DFT results

Q: What does PET-OMAD-S (machine-learned potential) give for rhombohedral CdZrO3 [R-3]?
A: The frequency of the lowest Γ-point optical mode (negative values denote imaginary frequencies) is 106.4 cm-1, the average linear CTE at 300 K is 8.420 10⁻⁶/K, the Grüneisen coefficient at a temperature of 300 K is 1.367, the Cp(300 K) is 102.90 J/(mol K) and the S at 298.15 K is 114.25 J/(mol K).

Q: What does PET-OMAD-S (machine-learned potential) give for tetragonal NaFeAs [P4/nmm]?
A: The frequency of the lowest Γ-point optical mode (negative values denote imaginary frequencies) is 132.1 cm-1, the average linear CTE at 300 K is 16.18 10⁻⁶/K, the Grüneisen coefficient at a temperature of 300 K is 1.004, the Cp(300 K) is 70.02 J/(mol K) and the S at 298.15 K is 88.38 J/(mol K).

Task: estimate the PET-OMAD-S (machine-learned potential) result for trigonal Al3P2As [P3m1].
Answer: frequency of the lowest Γ-point optical mode (negative values denote imaginary frequencies) 70.94 cm-1, average linear CTE at 300 K 3.007 10⁻⁶/K, linear thermal expansivity normal to the c-axis at 300 K 3.583 10⁻⁶/K, linear thermal expansivity along c at 300 K 1.855 10⁻⁶/K, Grüneisen coefficient at a temperature of 300 K 0.423 and Cp(300 K) 127.50 J/(mol K)

Task: estimate the PET-OMAD-S (machine-learned potential) result for hexagonal LiPt [P-6m2].
Answer: frequency of the lowest Γ-point optical mode (negative values denote imaginary frequencies) 223.2 cm-1, average linear CTE at 300 K 8.168 10⁻⁶/K, linear thermal expansivity normal to the c-axis at 300 K 7.688 10⁻⁶/K, linear thermal expansivity along c at 300 K 9.126 10⁻⁶/K, Grüneisen coefficient at a temperature of 300 K 1.098 and Cp(300 K) 43.82 J/(mol K)

Q: What does PBEsol give for B19 WIr [Pmma]?
A: The frequency of the lowest Γ-point optical mode (negative values denote imaginary frequencies) is 101.2 cm-1, the average linear CTE at 300 K is 5.475 10⁻⁶/K, the Grüneisen coefficient at a temperature of 300 K is 2.204, the Cp(300 K) is 49.00 J/(mol K) and the S at 298.15 K is 68.86 J/(mol K).

Q: What does PET-OMAD-S (machine-learned potential) give for trigonal ordered Ga0.5Al0.5P [P3m1]?
A: The frequency of the lowest Γ-point optical mode (negative values denote imaginary frequencies) is 82.07 cm-1, the average linear CTE at 300 K is 4.168 10⁻⁶/K, the linear thermal expansivity normal to the c-axis at 300 K is 5.322 10⁻⁶/K, the linear thermal expansivity along c at 300 K is 1.859 10⁻⁶/K, the Grüneisen coefficient at a temperature of 300 K is 0.571 and the Cp(300 K) is 42.80 J/(mol K).

Q: What does PBEsol give for cubic VZn3 [Pm-3m] (external pressure of 4 GPa)?
A: The frequency of the lowest Γ-point optical mode (negative values denote imaginary frequencies) is 170.3 cm-1, the average linear CTE at 300 K is 10.83 10⁻⁶/K, the Grüneisen coefficient at a temperature of 300 K is 1.664, the Cp(300 K) is 95.48 J/(mol K) and the S at 298.15 K is 118.52 J/(mol K).

In experiments on Sc2Si2O7 (C2/m), the linear thermal expansion coefficient is 5.4 10⁻⁶/K (polycrystal, 295 to 1523 K, dilatometry up to 1250 °C).
Task: estimate the PBEsol result for thortveitite (Sc2Si2O7) [C2/m].
Answer: frequency of the lowest Γ-point optical mode (negative values denote imaginary frequencies) 140.3 cm-1, average linear CTE at 300 K 1.952 10⁻⁶/K, Grüneisen coefficient at a temperature of 300 K 0.397, Cp(300 K) 185.0 J/(mol K) and S at 298.15 K 165.1 J/(mol K)

Measurements on Sc (P63/mmc) find a linear thermal expansion coefficient of 10.2 10⁻⁶/K (α, polycrystal, 298 K), a Grüneisen parameter of 1.16 (hcp (α), 298 K), a heat capacity of 25.52 J/(mol K) (hexagonal) and a standard entropy of 34.64 J/(mol K) (hexagonal, 298.15 K).
Q: What does PET-OMAD-S (machine-learned potential) give for hcp Sc?
A: The frequency of the lowest Γ-point optical mode (negative values denote imaginary frequencies) is 135.3 cm-1, the average linear CTE at 300 K is 8.436 10⁻⁶/K, the Grüneisen coefficient at a temperature of 300 K is 0.731, the Cp(300 K) is 23.98 J/(mol K) and the S at 298.15 K is 34.72 J/(mol K).

Q: What does PBEsol give for tetragonal TaSiC2 [P-4m2]?
A: The frequency of the lowest Γ-point optical mode (negative values denote imaginary frequencies) is 82.58 cm-1, the average linear CTE at 300 K is 1.981 10⁻⁶/K, the Grüneisen coefficient at a temperature of 300 K is 0.560, the Cp(300 K) is 67.52 J/(mol K) and the S at 298.15 K is 68.00 J/(mol K).

Q: What does PBEsol give for YPd2Sn [Fm-3m]?
A: The frequency of the lowest Γ-point optical mode (negative values denote imaginary frequencies) is 66.95 cm-1, the average linear CTE at 300 K is 18.64 10⁻⁶/K, the Grüneisen coefficient at a temperature of 300 K is 3.196, the Cp(300 K) is 103.92 J/(mol K) and the S at 298.15 K is 184.00 J/(mol K).

Task: estimate the PET-OMAD-S (machine-learned potential) result for Hf2TiC2N [P-3m1].
Answer: frequency of the lowest Γ-point optical mode (negative values denote imaginary frequencies) 106.5 cm-1, average linear CTE at 300 K 5.815 10⁻⁶/K, linear thermal expansivity normal to the c-axis at 300 K 6.227 10⁻⁶/K, linear thermal expansivity along c at 300 K 4.990 10⁻⁶/K, Grüneisen coefficient at a temperature of 300 K 1.543 and Cp(300 K) 111.72 J/(mol K)

Measurements on TiO (NaCl type, Fm-3m) find a linear thermal expansion coefficient of 12.3 10⁻⁶/K. Measurements on TiO (cubic, Fm-3m) find a linear thermal expansion coefficient of 9 10⁻⁶/K. Measurements on TiO (phase not stated) find a linear thermal expansion coefficient of 9 10⁻⁶/K and a heat capacity of 39.96 J/(mol K) (298 K).
Q: What does PBEsol give for TiO [P63/mmc]?
A: The frequency of the lowest Γ-point optical mode (negative values denote imaginary frequencies) is 248.1 cm-1, the average linear CTE at 300 K is 9.896 10⁻⁶/K, the linear thermal expansivity normal to the c-axis at 300 K is 14.77 10⁻⁶/K, the linear thermal expansivity along c at 300 K is 0.149 10⁻⁶/K, the Grüneisen coefficient at a temperature of 300 K is 2.110 and the Cp(300 K) is 40.12 J/(mol K).

Experiment gives Ga2S3 (Cc) a heat capacity of 24.999 cal/(mol K) (298 K) and a standard entropy of 142.3 J/(mol K) (298 K).
Task: estimate the PBEsol result for Ga2S3 [R-3c].
Answer: frequency of the lowest Γ-point optical mode (negative values denote imaginary frequencies) 72.43 cm-1, average linear CTE at 300 K 11.07 10⁻⁶/K, Grüneisen coefficient at a temperature of 300 K 1.496, Cp(300 K) 115.00 J/(mol K) and S at 298.15 K 144.25 J/(mol K)

Experiment gives CdSiAs2 (I-42d) a standard entropy of 150.8 J/(mol K).
Q: What does PBEsol give for chalcopyrite CdSiAs2 [I-42d]?
A: The frequency of the lowest Γ-point optical mode (negative values denote imaginary frequencies) is 44.70 cm-1, the average linear CTE at 300 K is 4.730 10⁻⁶/K, the Grüneisen coefficient at a temperature of 300 K is 0.598, the Cp(300 K) is 91.28 J/(mol K) and the S at 298.15 K is 135.68 J/(mol K).

When Al4C3 (R-3m) at ambient pressure is measured, the heat capacity is 116.08 J/(mol K) (298.15 K).
Task: estimate the PET-OMAD-S (machine-learned potential) result for rhombohedral Al4C3 (external pressure of 10 GPa).
Answer: frequency of the lowest Γ-point optical mode (negative values denote imaginary frequencies) 155.6 cm-1, average linear CTE at 300 K 4.446 10⁻⁶/K, linear thermal expansivity normal to the c-axis at 300 K 4.246 10⁻⁶/K, linear thermal expansivity along c at 300 K 4.845 10⁻⁶/K, Grüneisen coefficient at a temperature of 300 K 1.082 and Cp(300 K) 112.70 J/(mol K)

Task: estimate the PBEsol result for tetragonal LaNi2Si2 [I4/mmm].
Answer: frequency of the lowest Γ-point optical mode (negative values denote imaginary frequencies) 96.97 cm-1, average linear CTE at 300 K 10.15 10⁻⁶/K, Grüneisen coefficient at a temperature of 300 K 1.652, Cp(300 K) 117.95 J/(mol K) and S at 298.15 K 150.55 J/(mol K)

In experiments on NaCoO2 (R-3m), the linear thermal expansion coefficient is 9.8 10⁻⁶/K (O3-type layered, powder, in the basal plane, 300 K, temperature-dependent synchrotron XRD) and the linear thermal expansion coefficient is 17.1 10⁻⁶/K (O3-type layered, powder, along c, 300 K, temperature-dependent synchrotron XRD).
Q: What does PET-OMAD-S (machine-learned potential) give for O3-type NaCoO2?
A: The frequency of the lowest Γ-point optical mode (negative values denote imaginary frequencies) is 195.8 cm-1, the average linear CTE at 300 K is 9.038 10⁻⁶/K, the linear thermal expansivity normal to the c-axis at 300 K is -0.033 10⁻⁶/K, the linear thermal expansivity along c at 300 K is 27.18 10⁻⁶/K, the Grüneisen coefficient at a temperature of 300 K is 1.206 and the Cp(300 K) is 75.76 J/(mol K).

Q: What does PET-OMAD-S (machine-learned potential) give for hexagonal SrLiP [P63/mmc]?
A: The frequency of the lowest Γ-point optical mode (negative values denote imaginary frequencies) is 92.06 cm-1, the average linear CTE at 300 K is 13.55 10⁻⁶/K, the linear thermal expansivity normal to the c-axis at 300 K is 24.67 10⁻⁶/K, the linear thermal expansivity along c at 300 K is -8.694 10⁻⁶/K, the Grüneisen coefficient at a temperature of 300 K is 1.030 and the Cp(300 K) is 67.98 J/(mol K).

Task: estimate the PBEsol result for NbPt2 [Immm].
Answer: frequency of the lowest Γ-point optical mode (negative values denote imaginary frequencies) 107.8 cm-1, average linear CTE at 300 K 7.505 10⁻⁶/K, Grüneisen coefficient at a temperature of 300 K 2.381, Cp(300 K) 73.98 J/(mol K) and S at 298.15 K 109.23 J/(mol K)

Q: What does PBEsol give for cubic WSTe [F-43m]?
A: The frequency of the lowest Γ-point optical mode (negative values denote imaginary frequencies) is 55.19 cm-1, the average linear CTE at 300 K is 8.561 10⁻⁶/K, the Grüneisen coefficient at a temperature of 300 K is 0.985, the Cp(300 K) is 70.59 J/(mol K) and the S at 298.15 K is 103.05 J/(mol K).

Experiment gives ZrCoSb (F-43m) a linear thermal expansion coefficient of 8.8 10⁻⁶/K (polycrystal, 96% dense, 300 to 1073 K, push-rod dilatometer).
Task: estimate the PBEsol result for half-Heusler ZrCoSb [F-43m].
Answer: frequency of the lowest Γ-point optical mode (negative values denote imaginary frequencies) 207.9 cm-1, average linear CTE at 300 K 7.546 10⁻⁶/K, Grüneisen coefficient at a temperature of 300 K 1.605, Cp(300 K) 70.44 J/(mol K) and S at 298.15 K 89.40 J/(mol K)

Q: What does PET-OMAD-S (machine-learned potential) give for cubic In4P3Bi [P-43m]?
A: The frequency of the lowest Γ-point optical mode (negative values denote imaginary frequencies) is 42.66 cm-1, the average linear CTE at 300 K is 5.810 10⁻⁶/K, the Grüneisen coefficient at a temperature of 300 K is 0.686, the Cp(300 K) is 186.64 J/(mol K) and the S at 298.15 K is 297.36 J/(mol K).

In the lab, Mg (P63/mmc) at ambient pressure shows a linear thermal expansion coefficient of 26 10⁻⁶/K (293 to 373 K), a linear thermal expansion coefficient of 25.7 10⁻⁶/K (along c, 298 K), a Grüneisen parameter of 1.42 and a heat capacity of 25.3 J/(mol K) (273 to 373 K). In the lab, Mg (hcp, P63/mmc) at ambient pressure shows a linear thermal expansion coefficient of 25 10⁻⁶/K (in the basal plane, 293 K).
Task: estimate the PET-OMAD-S (machine-learned potential) result for hexagonal close-packed Mg (external pressure of 2 GPa).
Answer: frequency of the lowest Γ-point optical mode (negative values denote imaginary frequencies) 135.2 cm-1, average linear CTE at 300 K 17.19 10⁻⁶/K, linear thermal expansivity normal to the c-axis at 300 K 20.32 10⁻⁶/K, linear thermal expansivity along c at 300 K 10.93 10⁻⁶/K, Grüneisen coefficient at a temperature of 300 K 1.237 and Cp(300 K) 23.70 J/(mol K)